Simulation summary

Nb₂CrZnB₄ (Pmmm) | r2SCAN | shear modulus 140.7 GPa | Young's modulus 345 GPa
tausonite (SrTiO₃) | r2SCAN | shear modulus 122 GPa | Young's modulus 302 GPa; vs experiment: shear modulus 112.8 GPa (pulse-echo ultrasonics at ambient conditions), Young's modulus 285 GPa